PBEsol predicts that TiSiP (space group P4/nmm) has a c33 of 301.6 GPa, a c44 of 65.03 GPa, a ν_H of 0.232, an aggregate compressional wave velocity V_P of 8.246 km/s, a transverse acoustic velocity v_T in polycrystalline form of 4.872 km/s and a θ_D^el of 660.9 K. PBEsol gives TlCl (space group Pm-3m) a c33 of 47.7 GPa, a c44 of 10.7 GPa and a c66 of 10.7 GPa. Experiment gives it a C44 of 7.69 GPa (single crystal). LDA predicts that bixbyite diindium trioxide (space group Ia3̄) has a c33 of 257 GPa, a c44 of 64.7 GPa and a c66 of 64.7 GPa. HSE06 predicts that Ba₄Mg₃Li (space group P4/mmm) has a c33 of 25.14 GPa, a c44 of 12.60 GPa and a ν_H of 0.207. B3LYP predicts that andradite (Ca₃Fe₂Si₃O₁₂) has a c33 of 268 GPa, a c44 of 80.1 GPa and a c66 of 80.1 GPa. Experimentally, Ca3Fe2Si3O12 (Ia-3d) has a C44 of 85 GPa (andradite, garnet, single crystal, 298 K, 96 mol% andradite). r2SCAN gives Y₆Cu₄AgAu (space group I4/mmm) a c33 of 121.3 GPa, a c44 of 34.34 GPa, a ν_H of 0.313, an aggregate compressional wave velocity V_P of 4.170 km/s, a transverse acoustic velocity v_T in polycrystalline form of 2.174 km/s and a θ_D^el of 259.8 K. r²SCAN+D4 predicts that holmium vanadate (space group I4₁/amd) has a c33 of 338 GPa, a c44 of 51.1 GPa and a c66 of 19.2 GPa. Experimentally, it has a C33 of 310.5 GPa, a C44 of 48.5 GPa and a C66 of 16.07 GPa. PBE gives C15 lanthanum dialuminide a c33 of 138 GPa, a c44 of 41.3 GPa and a c66 of 41.3 GPa.